hexagonal Cu4 K3 Se4 (space group No. 187) by r²SCAN+rVV10 => formation enthalpy -0.67 eV per atom
WO2F2 (space group Cmcm), window: 120 400 by DFT-LDA => position of the strongest Raman peak between 120 and 400 cm⁻¹ 307 1/cm, Raman scattering efficiency of the strongest peak in the 120–400 cm⁻¹ range 1508.9 10⁻⁹ per cm and steradian, Raman efficiency summed over all non-longitudinal modes between 120 and 400 cm⁻¹ 3180.8 10⁻⁹ per cm and steradian, integrated intensity of the strongest Raman peak between 120 and 400 cm⁻¹ relative to the total above 50 cm⁻¹ (LO modes excluded) 17 %, maximum zone-center phonon frequency without the nonanalytic correction 794 1/cm
orthorhombic Al1 Ce1 Ir1 (space group No. 62) by DFT (r2SCAN) => mass density 10.09 g/cm^3, E_hull (compound itself excluded from the hull) 5 meV/atom, cohesive energy (E_coh) 5.83 eV per atom, density of states at the Fermi level 1.09 per eV per atom
triclinic iodic anhydride (I4O10) (space group No. 2) by r²SCAN+D4 => volume per atom 17.0 Å³/atom
cubic Co4 Fe3 S1 (space group No. 229) by DFT (PBE) => mass density 7.77 g/cm^3, E_hull (compound itself excluded from the hull) 265 meV/atom, cohesive energy (E_coh) 4.65 eV per atom, density of states at the Fermi level 0.75 per eV per atom
tetragonal Co1 La1 Sb2 (space group No. 129), double counting: fixed, kelvin: 600 by PBEsol+DMFT at 600 K with a fixed double counting => smaller of the magnetic-ion shares of the valence and conduction band edge states in DMFT, taken as 0 when no gap exists or a wide band sets it 0.0 %
defect chalcopyrite zinc aluminum selenide by vdW-DF-cx => magnetic moment 0.00 Bohr magnetons per atom
fcc calcium metal by DFT (PBEsol) => density of states N(E) averaged over approximately E_F ± 0.2 eV 1.245 states/eV per atom, Fermi-surface average of v_F 3.530 10⁵ m/s, orientationally averaged unscreened plasma frequency 4.112 eV, ρ_0λ averaged over transport directions 11.84 10⁻¹⁶ Ω m²
orthorhombic Mn1 Si1 Zr1 (space group No. 62) by DFT (PBE) => formation enthalpy -0.70 eV per atom
monoclinic Ba2 Ce1 O6 Zr1 (space group No. 12) by DFT (r2SCAN) => mass density 6.25 g/cm^3, E_hull (compound itself excluded from the hull) 12 meV/atom, cohesive energy (E_coh) 6.58 eV per atom
rhombohedral Ir3 Te4 (space group No. 166) by r²SCAN+rVV10 => mass density 11.19 g/cm^3, E_hull (compound itself excluded from the hull) 203 meV/atom, cohesive energy (E_coh) 4.78 eV per atom, density of states at the Fermi level 0.37 per eV per atom
La2ScCrO6 (space group C2/c) by DFT (r2SCAN) => mass density 6.27 g/cm^3, E_hull (compound itself excluded from the hull) 18 meV/atom, cohesive energy (E_coh) 6.73 eV per atom
tetragonal yttrium oxide chloride by r²SCAN+rVV10 => E_ST(h⁺) 0.56 eV, depth of the hole polaron level 1.48 eV
LaCd2Ge2 (space group P-3m1) by MACE-MPA-0 (machine-learned potential) (remark: without LO-TO splitting) => highest optical phonon frequency at Γ 134 1/cm
cubic Au1 Pb1 Y1 (space group No. 216) by DFT (PBEsol) (remark: without LO-TO splitting) => highest optical phonon frequency at Γ 150 1/cm
tetragonal Al1 B2 N2 P1 (space group No. 119) by DFT (PBEsol) => volume per atom 9.3 Å³/atom
orthorhombic Pt1 Rb2 S2 (space group No. 71) by r²SCAN+rVV10 => calculated band-gap energy 1.50 eV
rhombohedral Cl1 Sb2 Te1 (space group No. 166) by r²SCAN+rVV10 => volume per atom 32.3 Å³/atom
layered lithium cobalt dioxide (space group No. 166), -1.5% (0001) biaxial strain by DFT (PBEsol) => calculated lowest direct band-gap energy E_dir 1.044 eV
Mn2FeO2(AsO4) (space group P-1) by r²SCAN+U => mass density 4.64 g/cm^3, E_hull (compound itself excluded from the hull) 51 meV/atom
Hf4CN2 (space group I4/mmm) by DFT-LDA => density of states N(E) averaged over approximately E_F ± 0.2 eV 0.459 states/eV per atom
rhombohedral Au1 Sb1 Si1 (space group No. 160) by hybrid DFT (HSE06) => calculated minimum direct band gap 2.31 eV
chalcopyrite CuGaS2 (space group I-42d), (110) surface by DFT (r2SCAN) => E_vac − E_VBM 5.50 eV
MoTaW2 (space group P4/mmm), on the lattice of TiTaW2 by DFT (PBEsol) => mean NN distance 2.753 Å, average nearest-neighbor distance at the 8-coordinate Mo site 2.753 Å
cubic thallium magnesium trichloride (TlMgCl3) (space group No. 221) by DFT (r2SCAN) => mass density 4.52 g/cm^3, E_hull (compound itself excluded from the hull) 15 meV/atom, cohesive energy (E_coh) 3.32 eV per atom
hexagonal Ir1 Ru3 (space group No. 187) by DFT (PBE) => volume per atom 14.0 Å³/atom
Bi3O4Br (space group P2/c) by hybrid DFT (HSE06) => calculated minimum direct band gap 3.49 eV
monoclinic antimony chloride oxide (SbOCl) (space group No. 14) by r²SCAN with independent particles and HSE06's gap => independent-particle electronic dielectric constant 4.10, ν_d 20.6, difference in optical absorption threshold between polarizations 0.20 eV, α at λ = 589 nm 0.00 per μm
monoclinic calcium metaborate (CaB2O4) (space group No. 15), NSP calculation by r²SCAN+U => volume per atom 9.3 Å³/atom [experiment: CaB2O4 (Pccn): volume = 10.35 Å³/atom (diffraction)]
tetragonal ordered Rb0.5Na0.5VO3 (space group No. 81) by DFT (r2SCAN) => mass density 2.40 g/cm^3, cohesive energy (E_coh) 5.28 eV per atom
cubic Cu2 Ge1 Mg1 (space group No. 225) by r²SCAN, for the best-conducting or the mean polarisation (remark: above a zero of ε1 at 1.05 eV that is too damped to count) => lowest plasmon excitation energy (polarization-averaged or polarized along the best-conducting direction) 15.88 eV
orthorhombic Ca1 Si3 Th1 (space group No. 65), (010) facet by r²SCAN+rVV10 => work function φ 2.74 eV